Simulation summary

Crystal	Space group	Case	Method	Remark	Result	expt.
monoclinic NiWO₄	-	(010) plane strained biaxially by -0.75%	HSE06	not the ground state	calculated band gap 3.6 eV	NiWO4 (P2/c): optical gap 3.0 eV (from a Tauc plot that assumes an indirect gap, at room temperature, by optical absorption, on a platelet of compacted powder)
Zr₃RhGa₃Ge₂	P-62m	-	r2SCAN	-	interband ε2 (0.5 eV) 52; interband ε2 (0.75 eV) 40; interband ε2 (1 eV) 29; interband ε2 (1.25 eV) 24; interband ε2 (1.5 eV) 23; interband ε2 (2 eV) 22	-
Ruddlesden-Popper Sr₃Fe₂O₆	I4/mmm	(001) face, outermost layer O, subsurface Sr, from the bulk band edges	HSE06	-	surface ionization energy 4.9 eV	-
Li₂ScPuO₆	R3	-	r2SCAN	-	electron density of states mass 13 m_e; effective density of conduction states at 300 K 1.2e+21 per cm³; distance to the next conduction band of its spin 0.02 eV; hole mass 2.8 m_e; hole density of states mass 8.8 m_e; effective density of valence states at 300 K 6.6e+20 per cm³	-
TiVSnC	P-3m1	-	r2SCAN	-	electrons per atom (filled shells, Ti 3d) 2.8; band centre from the Fermi level (filled shells, Ti 3d) -2.68 eV; electrons per atom (filled shells, V 3d) 3.9; band centre from the Fermi level (filled shells, V 3d) -2.56 eV; electrons per atom (filled shells, Sn 5s) 1.4; band centre from the Fermi level (filled shells, Sn 5s) -7.90 eV	-
MgHf₄Ir₅	P4/mmm	-	r2SCAN	-	mean Bader charge (Mg) 1.61 e; mean Bader charge (Hf) 1.79 e; mean Bader charge (Ir) -1.76 e	-
Sc₃CoRh₂	P4/mmm	-	r2SCAN	-	unscreened plasma energy of free electrons 3.98 eV; least unscreened plasma energy over polarisations 3.82 eV; lowest plasmon 11.60 eV; plasmonic quality −ε1/ε2 at 633 nm 0.22; sunlight absorbed by an opaque piece 44 %; daylight through a 10 nm film 38 %	-
BaZnO₂	P3₁21	nitrogen incorporated on the oxygen sublattice, in the growth regime where the defect forms most readily	r²SCAN with HSE06 band edges	-	formation energy with Fermi level in mid gap 2.54 eV	-
Pd₄Cu₃Au₂	C2/m	-	r2SCAN	-	states at the Fermi level per eV per atom of its element (Pd 4d) 0.64; states at the Fermi level per eV per atom of its element (Cu 3d) 0.15; states at the Fermi level per eV per atom of its element (Au 5d) 0.15	-
Sr2AgAu2	P4/mbm	-	r2SCAN	-	states at Fermi level with spin-orbit coupling 0.34 per eV per atom	-
RaCd₂P₂	P-3m1	(11-20) face, thickness t = 6.6 Å	PET-MAD-S 1.6 (machine-learned potential)	-	surface energy 0.6 J/m2	-
Cd₄Zn₂Se₅Te	Cm	-	BLYP+D3(BJ)	-	hole mass (harmonic mean over directions) 0.210 m_e	-